DFT results

| crystal | symmetry | system | method | remark | theoretical band gap [eV] | expt. |
|---|---|---|---|---|---|---|
| intermetallic AgAuZn<sub>3</sub> | Cmcm | - | r²SCAN | - | 0.00 | - |
| As<sub>2</sub>TeS<sub>2</sub> | C2/m | - | G0W0 with spin-orbit coupling | - | 1.13 | - |
| SrAg2GeSe4 | I222 | - | HSE06 | - | 0.73 | - |
| Mg3AuAg2 | - | (101) film, about 9 Å thick ({310} on the underlying cubic axes), with Cu for the outermost Ag | TM | - | 0.00 | - |
| NaInSb<sub>2</sub> (sodium indium antimonide) | Pca2<sub>1</sub> | - | HSE06 | - | 1.25 | - |
| W<sub>2</sub>Si (tungsten silicide) | I4/mcm | - | r²SCAN | - | 0.00 | - |
| K<sub>3</sub>NpO<sub>4</sub> (potassium neptunium oxide) | P2/c | - | HSE06 | - | 3.14 | - |
| orthorhombic LaFeO3 | Pnma | on the r2SCAN+U structure | G0W0 from r²SCAN with spin-orbit coupling | - | 2.83 | - |
| FeRh<sub>2</sub>Se<sub>4</sub> (iron rhodium selenide) | C2/m | - | HSE06 | - | 0.60 | - |
| LaGaOS<sub>2</sub> | Pbcm | - | HSE06 | - | 3.05 | band gap = 3.0 eV (diffuse reflectance) |
| Rb<sub>2</sub>CoF<sub>6</sub> (rubidium cobalt fluoride) | Fm-3m | - | HSE06 | - | 3.97 | - |
| Ba<sub>3</sub>GaO<sub>5</sub> (barium gallium oxide) | I4/mcm | - | r²SCAN | - | 0.00 | - |
| NaTlFe<sub>2</sub>Se<sub>4</sub> (sodium thallium iron selenide) | C2 | - | PBE0 | doubtful | 2.27 | - |
| YWN3 | Pmc21 | (010) surface, 5.9 Å film | HISS | - | 2.83 | - |
| Rh<sub>6</sub>SiB<sub>2</sub> | Immm | - | r²SCAN | - | 0.00 | - |
| (10-11) μ-Ta<sub>6</sub>Ni<sub>7</sub> surface | - | 8.2 Å film | HSE06 | - | 0.00 | - |
| RbAuI<sub>3</sub> (rubidium gold iodide) | C2/m | - | HSEsol | - | 1.27 | band gap = 1.11 eV (distorted double perovskite, monoclinic, powder absorption spectroscopy) |
| half-Heusler CoNbSb | - | - | HSE06 | - | 0.00 | - |
| V<sub>2</sub>O<sub>5</sub>·3H<sub>2</sub>O | P1 | - | r²SCAN+rVV10 | - | 1.75 | - |
| Mg<sub>4</sub>PtSi<sub>2</sub> (magnesium platinum silicide) | R-3m | (11-20) face, 4.4 Å film | optB88-vdW | - | 0.00 | - |
| CsAlSe3 | Cc | - | N12-SX | - | 2.88 | - |
| C<sub>15</sub>H<sub>18</sub>O<sub>4</sub> | P2<sub>1</sub> | - | r²SCAN+rVV10 | - | 3.82 | - |
| intermetallic Ca<sub>2</sub>MgNiGa<sub>6</sub> | P-3m1 | - | r²SCAN | - | 0.00 | - |
| YIr<sub>6</sub>B<sub>5</sub> (yttrium iridium boride) | C2/m | - | r²SCAN | - | 0.00 | - |